r2SCAN gives monoclinic dicalcium aluminosilicate in No. 4 a stiffness matrix element C46 of -3.2 GPa.
r2SCAN+rVV10 predicts that monoclinic KBr2F8 in No. 12 has a calculated band gap of 0.5 eV.
r2SCAN+rVV10 predicts that monolayer WSe2 on Ca2N has an unrelaxed interfacial cleavage energy of 1.379 J/m2, a sheet-to-surface distance of 2.694 Å, a WF of the contact of 3.576 eV and a shift of the vacuum level caused by the 2D overlayer of 0.650 eV.
r2SCAN predicts that orthorhombic Cs3Au2 intermetallic in No. 62 has a volume of 49 Å³ per atom.
r2SCAN with HSE06 band edges gives the N_i defect in monoclinic gallium aluminum nitride GaAl3N4 in No. 8 a ZPL position for electron capture by a center of charge 0 of 2.30 eV, a lattice relaxation energy for electron capture by the 0 charge state of 0.96 eV, an average phonon energy for electron capture in charge state 0 of 96 meV, a lower limit on the Huang–Rhys factor for electron capture by a center of charge 0 of 10.0, a configuration-coordinate crossing-point barrier for electron capture by the 0 charge state of 0.47 eV and a PL band maximum ħω_max for radiative capture of a CBM electron in charge state 0 of 1.34 eV.
r2SCAN predicts that tetragonal FeBi2 intermetallic in No. 140 has a modulus of the Fe atomic spin moment with SO coupling of 2.98 Bohr magnetons.
HSE06 gives trigonal Zr2N2S in No. 164 a calculated band gap of 1.4 eV. Experiment gives Zr2N2S (P63/mmc) an optical gap of 2.9 eV (film, nanostructure, 99 nm, ellipsometry).
r2SCAN with HSE06 band edges gives the S_F defect in rhombohedral potassium hexafluoroarsenate(V) in No. 166 (remark: further charges may be stable) a no. of unpaired electrons for defect charge +3 of 0.00, a no. of unpaired electrons for defect charge +2 of 1, a no. of unpaired electrons for defect charge +1 of 0.00, a no. of unpaired electrons for defect charge 0 of 1 and a no. of unpaired electrons for defect charge -1 of 0.00.
r2SCAN+rVV10 gives amorphous indium-germanium-tellurium-sulfur (7 at.% In, 9 at.% Ge, 72 at.% Te and 12 at.% S) (remark: a learned potential made the glass; this method failed its lab check; its conductivities tend to be low) an Allen–Feldman κ at 600 K of 0.132 W/m·K.
r2SCAN predicts that tetragonal CuAlGeS4 in No. 82 has an electron polaron coupling constant α of 0.693, an E_b (electron polaron) of 32 meV, a polaronic electron mass of 0.96 mₑ and an average energy of the polar longitudinal-optic modes of 45 meV.
r2SCAN gives monoclinic yttrium zinc silicide YZn11Si in No. 12 an Y 4d contribution to N(E_F) in states per eV per Y atom of 0.57, a Zn 3d contribution to N(E_F) in states per eV per Zn atom of 0.007 and a Si 3p contribution to N(E_F) in states per eV per Si atom of 0.21.
r2SCAN gives tetragonal zinc indium aluminum sulfide ZnInAlS4 in No. 82 (evaluated at temperature T = 300 K) an a-axis lattice thermal conductivity of 9.7 W/m·K, a κ_L,b of 9.7 W/m·K and a c-axis lattice thermal conductivity of 11 W/m·K.